Computed values

r2SCAN+rVV10 with HSE06 band edges gives a bilayer with MoSSe on top of Mo0.5W0.5S2 (remark: this method failed a lab check: barrier for holes) a band offset VBM(Mo0.5W0.5S2) − VBM(MoSSe) of -0.451 eV.
PBEsol + SOC predicts that Pt5InAs [#123] has a median phonon energy weighted by contribution to the resistivity at 77 K of 9.6 meV.
In experiments on AgAlS2 (I-42d), the volume is 20.80 Å³/atom (diffraction). r2SCAN predicts that chalcopyrite silver aluminum sulfide (remark: doubtful: two programs disagree under PBEsol) has a volume of 21.2 Å³/atom.
r2SCAN gives Co4Al3Sn [#123] a B_0 of 188 GPa.
r2SCAN+rVV10 predicts that Ba4GeI4 [#12] (temperature: 300 K) has a median speed of the phonons responsible for heat conduction along the hardest heat-flow direction of 0.98 km/s and a median τ_ph (heat carriers, lowest-κ direction) of 17 ps.
r2SCAN+rVV10 predicts that RbAuGeSe3 [C2/m] has a magnitude of the Ge quadrupole coupling constant of 25.4 MHz and a highest ν_NQR(Ge) of 3.89 MHz.
r2SCAN gives Y2Cu4InGe3 [#115] a perceptual lightness L* of 77, a CIE 1976 a* coordinate of -2, a CIE b* of 1 and a CIELAB chroma of 3.
r2SCAN with HSE06 band edges gives a P-on-N substitution in zinc cyanamide (ZnCN2) [#122] (remark: further charges may be stable) a number of unpaired electrons in the +1 charge state of 1 and a number of unpaired electrons in the 0 charge state of 0.00.
PET-OMat-S (machine-learned potential) predicts that LaAlTe2 [#6] (-3.6% uniaxial deformation along [001]) has a frequency of the lowest Γ-point optical mode (negative values denote imaginary frequencies) of 72.50 cm^-1.
r2SCAN gives V5S6 [P-31c] (at 600 K) a frequency below which phonons contribute 50% of κ_L in 100 nm grains of 88 cm^-1 and a frequency below which phonons contribute 90% of κ_L in 100 nm grains of 176 cm^-1.
r2SCAN predicts that ScPd4Cu [#12] has a Fermi-level density of states of 0.36 per eV per atom.
In the lab, CuAlSe2 (I-42d) shows a volume of 21.54 Å³/atom (diffraction). SevenNet-0 (machine-learned potential) gives chalcopyrite CuAlSe2 [I-42d] a volume of 22.2 Å³/atom.
r2SCAN gives Mn5Si3B [#193] a magnetic moment of 1.39 Bohr magnetons per atom.
r2SCAN+rVV10 gives La2YInN [P4/mmm] an unscreened Drude ħω_p of 3.07 eV, a lowest plasmon energy of 11.22 eV, a quasi-static Q_LSPR (−ε_1/ε_2) at 633 nm of 0.09, a total solar absorptance of an opaque surface of 48 %, a visible light transmittance of a 10 nm film of 30 % and a hyperbolic window width of 0.00 eV.
r2SCAN+rVV10 gives melt-quenched amorphous (In2O3)0.439(ZnO)0.345(WO3)0.216 (remark: a learned potential made the glass) a harmonic vibrational heat capacity per unit mass at 100 K of 0.172 J/(g K), a harmonic vibrational heat capacity per unit mass at 150 K of 0.244 J/(g K), a harmonic vibrational heat capacity per unit mass at 200 K of 0.298 J/(g K), a harmonic vibrational heat capacity per unit mass at 250 K of 0.337 J/(g K), a harmonic vibrational heat capacity per unit mass at 300 K of 0.366 J/(g K) and a harmonic vibrational heat capacity per unit mass at 400 K of 0.402 J/(g K).
r2SCAN gives RbLiRuO4 [#173] an electron effective mass m* of 15.00 m_e.
r2SCAN gives Au3Cd [#221] a real permittivity ε′ at 633 nm of -11 and an imaginary part of the dielectric function at 633 nm of 4.9.
r2SCAN gives V3Se4 [C2/m] a real permittivity ε′ at 633 nm of 9.2 and an imaginary part of the dielectric function at 633 nm of 7.3.
r2SCAN predicts that Mn2CoPo [#129] has a ΔE_f of -0.14 eV per atom.
r2SCAN gives Li6TeS2 [#139] an ab-plane hole mass of 0.52 m_e.
r2SCAN gives a dilute Al solute in ScAu [#221] (remark: it replaces Au) an enthalpy of dissolution per solute atom at saturation of -0.03 eV and a misfit volume ΔV of 0.2 Å³ per solute atom.
r2SCAN predicts that CsThIr4Si4 [#123] has a ΔE_f of -0.78 eV per atom.
r2SCAN gives Co4Ga3Ge [#166] a modulus of rigidity (G) of 82 GPa and an E of 215 GPa.
r2SCAN and r2SCAN+rVV10 gives potassium tetrachlorogallate (KGaCl4) [#52] an ε_inf of 2.56, an ε_0 − ε_∞ of 1.97, an optical refractive index of 1.60, a birefringence of 0.016, a reflectance in the transparent region below the gap of 0.053 and an electronic part of the polarisability (α_el) of 13.6 Å³ per formula unit.
r2SCAN gives CaNi3Ga2 [#191] a plasma frequency ω_p of 4.85 eV, a root-mean-square Fermi velocity of 6.88 ×10⁵ m/s, a product of resistivity and mean free path of 15.6 ×10⁻¹⁶ Ω m², a smallest principal plasma frequency of 2.62 eV, a maximum plasma frequency of 7.55 eV and a best-axis ρλ of 7.01 ×10⁻¹⁶ Ω m².
revTPSS predicts that K2TlIn3Br6 [#5] (remark: doubtful: it includes the strain energy of another functional's geometry) has an energy relative to the composition-weighted average of KTl2Br3 and KIn2Br3 in their Immm forms of 0.136 meV per atom.
r2SCAN predicts that Ba2Fe2O5 [C2/c] has a ⟨μ_spin(Fe)⟩ including induced moments of 4.64 μ_B.
PBEsol gives a Nb-on-Ag substitution in L12 Ag3In (site fraction 1/24) (remark: doubtful) a ΔE_sub of 0.97 eV.
r2SCAN gives Mo3Al4B2 [C2/m] a ΔE vs. competing phases of 197 meV per atom, an E_coh of 5.10 eV per atom and a density of states at the Fermi level of 0.52 per eV per atom.
r2SCAN predicts that Mg2Zn2Ga3 [#12] has a Fermi-level density of states of 0.32 per eV per atom.
r2SCAN predicts that Cs3RbBr3I [#38] has an average electronic part of the relative permittivity of 2.494 and a polarization-averaged long-wavelength refractive index of 1.579.
HSE06+D3 gives thiourea (CH4N2S) [#62] (at p = 4.5 GPa) a calculated band gap of 4.21 eV.